Simulation summary

crystal  space group  functional  incompressibility [GPa]  lab value
beta-ZnMoO₄  -  r²SCAN  148  -
LiTiPtIn  F-43m  PET-OMat-S (machine-learned potential)  121  -
tetragonal B2 C1 Ni2 Y1  I4/mmm  PET-OMat, Reuss's bound at 300 K, on a structure that the potential relaxed and DFT didn't  160  bulk modulus = 201.6 GPa (single crystal, 77 K, from ultrasonic single-crystal elastic constants)
Al4SiO7  Pmn21  r²SCAN  68  -
Ba3Au2Si4  C2/m  r²SCAN  60  -
orthorhombic Cs3 P1 Se4  Pnma  r2SCAN+rVV10  17  -
triclinic CuC₁₀N₂H₆I₄Br₂  P-1  r2SCAN+rVV10  12  -
monoclinic Ag1 Nb1 O3  C2/m  r²SCAN  67  -
tetragonal Al2 Fe1 Ir2 Mg1 Ti2  P-4m2  r²SCAN  163  -
BaTiOF4  Pbcm  r²SCAN  61  -
PbSiO3  Pm-3m  MACE-MPA-0 (machine-learned potential)  148  PbSiO3 (P2/c): bulk modulus = 52 GPa (synchrotron X-ray diffraction in a diamond anvil cell with helium)
AgBiOTe  P4/nmm  r²SCAN  72  -